DFT results

monoclinic NaYMgWO6 (P21) was studied in r²SCAN (remark: signs depend on the cell's orientation), where its electrons' part of the Pockels coefficient (r12) equals 0.21 pm/V, its electrons' part of the Pockels coefficient (r41) equals -0.10 pm/V, its electrons' part of the Pockels coefficient (r52) equals -0.10 pm/V, its electrons' part of the Pockels coefficient (r32) equals -0.01 pm/V, its electrons' part of the Pockels coefficient (r61) equals 0.20 pm/V and its electrons' part of the Pockels coefficient (r22) equals -0.36 pm/V.
monoclinic Rb2KNaI4 (P2/m) was studied in r²SCAN+rVV10, where its formation energy equals -1.63 eV per atom.
Ta2WSi2 (P4/mbm) was studied in HSE06, where its formation energy equals -0.49 eV per atom.
Within PBEsol, monoclinic InGaAl2Sb4 (Cm) is found to have a lowest optical phonon at the zone centre (negative if imaginary) of 36.69 cm⁻¹.
trigonal ordered Ta0.5Nb0.5Co2 (P-3m1) (P-3m1 ordered phase, 38% dissimilar pairs) was studied in PBEsol+DMFT, where its largest lasting moment of a d shell in the paramagnet equals 0.406 μB, its largest instantaneous moment of a d shell equals 1.765 μB and its mass enhancement of the quasiparticles equals 1.465.
Within GW (G0W0 from r²SCAN), schafarzikite-type ZnSb2O4 is found to have a calculated band gap of 4.36 eV.
cubic Pt7Ni (Fm-3m) was studied in AM05 (remark: doubtful), where its net magnetic moment equals 0.23 μB per atom.
Fluorine incorporated on the oxygen sublattice in monoclinic NaCaSiO3(OH) (P21) (at (0.18, 0.0, 0.8), Wyckoff 2a) was studied in HSE06, where its transition level above valence band (+1/-1) equals 4.35 eV and its transition level below conduction band (+1/-1) equals 1.94 eV.
Within r²SCAN, CdZnS2 (Pmc21) (at 300 K) is found to have a median free path (heat carriers) of 160 nm, a median speed (heat carriers) of 2.1 km/s and a median lifetime (heat carriers) of 69 ps.
Within r²SCAN+U, monoclinic MgNiP2O7 (C2) is found to have a calculated least direct gap of 4.47 eV.
a (131)-oriented monoclinic Ba5SrO6 surface (C2/m) (outermost layer Ba5SrO6, subsurface Ba5SrO6) was studied in r²SCAN, where its filled surface states above valence top equals 0.15 eV and its tensile surface stress averaged over directions equals 1.5 N/m.
the CaTiO3(100)/PbSe(110) interface was studied in r²SCAN+rVV10, where its work of separation equals 0.51 J/m², its shortest distance across equals 2.52 Å and its interface dipole equals -0.18 eV.
Electrons in Pb(OH)I (Pnma) was studied in HSE06 + SOC, where its highest power factor over relaxation time (300 K) equals 17 ×10¹⁰ W/(m K² s), its highest power factor over relaxation time (600 K) equals 33 ×10¹⁰ W/(m K² s) and its highest power factor over relaxation time (900 K) equals 39 ×10¹⁰ W/(m K² s).
Within r²SCAN, a disordered solid solution of BxIr1−xAs (x = 0.967) (F-43m) is found to have a mean nearest neighbour distances (B–As) of 2.08 Å and a mean nearest neighbour distances (Ir–As) of 2.31 Å.
tetragonal WRu2Ni (P4/mmm) was studied in LDA, where its volume equals 12.8 Å³ per atom.
rhombohedral CrS2 (R3m) was studied in r²SCAN+rVV10, where its formation energy equals -0.71 eV per atom.
orthorhombic Mg2PdGa3 (Pmm2) was studied in r²SCAN, where its plasma frequency equals 6.59 eV, its rms Fermi velocity equals 9.75 ×10⁵ m/s, its resistivity times mean free path equals 11.8 ×10⁻¹⁶ Ω m², its lowest plasma frequency equals 5.09 eV, its highest plasma frequency equals 8.41 eV and its resistivity times mean free path along best axis equals 7.97 ×10⁻¹⁶ Ω m².
Within r²SCAN+rVV10, monoclinic Tl4TiSe4 (P21/c) is found to have an energy above hull of 0.0 meV/atom, a cohesive energy of 3.55 eV/atom, a density of 7.20 g/cm³ and a formation energy with spin-orbit coupling of -0.699 eV/atom.
cubic CaAu2In (Fm-3m) was studied in PET-OMAD-S (machine-learned potential), where its lowest optical phonon at the zone centre (negative if imaginary) equals 53.74 cm⁻¹.
orthorhombic La2PdGe3 (Fmmm) was studied in r²SCAN, where its interband ε2 (0.5 eV) equals 19, its interband ε2 (0.75 eV) equals 19, its interband ε2 (1 eV) equals 19, its interband ε2 (1.25 eV) equals 23, its interband ε2 (1.5 eV) equals 23 and its interband ε2 (2 eV) equals 16.
Within r²SCAN + SOC, electrons in the conduction band of orthorhombic BaNb2O6 (Pbam) is found to have a highest power factor over relaxation time (300 K) of 8.1 ×10¹⁰ W/(m K² s), a highest power factor over relaxation time (600 K) of 24 ×10¹⁰ W/(m K² s) and a highest power factor over relaxation time (900 K) of 41 ×10¹⁰ W/(m K² s).
Within HISS, a (11-20)-oriented trigonal RbSnInCl6 surface (P312) (thickness t = 7.0 Å) is found to have a surface ionization energy of 7.81 eV.
triclinic AuS2O6F2 (P-1) was studied in r²SCAN+rVV10, where its elastic constant (C45) equals 4.7 GPa, its elastic constant (C46) equals -1.5 GPa and its elastic constant (C56) equals 4.4 GPa.
Within r²SCAN+rVV10, Sn8Sb4Te3 (C2/m) is found to have a states at the Fermi level per eV per atom of its element (Sn 5s) of 0.14, a states at the Fermi level per eV per atom of its element (Sn 5p) of 0.32, a states at the Fermi level per eV per atom of its element (Sb 5s) of 0.047, a states at the Fermi level per eV per atom of its element (Sb 5p) of 0.48, a states at the Fermi level per eV per atom of its element (Te 5s) of 0.022 and a states at the Fermi level per eV per atom of its element (Te 5p) of 0.26.
Within r²SCAN, a random alloy of Cu3Sb0.25As0.75S4 (I-42m) is found to have a mixing energy of 1.9 meV/atom, an interaction parameter of 0.083 eV per shared site, a density of 4.57 g/cm³ and a volume above Vegard's law of 0.0 %.
Within r²SCAN, a (100)-oriented monoclinic Sc3ZrO surface (Cm) is found to have a surface energy of 1.46 J/m².
Within r²SCAN+rVV10, amorphous Ge42Sb27Te31 (remark: a learned potential made the glass) is found to have a density of 5.670 g/cm³, a Young's modulus of 34.508 GPa, a mean coordination of 3.197, a mean bond length of 2.697 Å and a formation energy of 0.101 eV/atom.
tetragonal In2SbSe (P4/mmm) was studied in r²SCAN+rVV10, where its calculated band gap with spin-orbit coupling equals 0.00 eV.
orthorhombic LaPtSi2 (Cmcm) was studied in r²SCAN, where its volume equals 19.7 Å³ per atom.
Within LDA, titanite-type CaSi2O5 (C2/c) is found to have a formation energy of -3.29 eV per atom. Experimentally, CaSi2O5 (P-1) has a formation enthalpy of -2483 kJ/mol (by high-temperature oxide melt calorimetry).
Within r²SCAN, SrGaAl3 (I4mm) is found to have a wavelength (dip in reflectance) of 720 nm and a reflectance (dip in reflectance) of 50 %.
orthorhombic MgPdAl2 (Cmcm) was studied in r²SCAN, where its absorption of a small sphere in water (400 to 700 nm) equals 18 μm²/μm³ and its absorption of a small sphere in water (700 to 1350 nm) equals 3.7 μm²/μm³.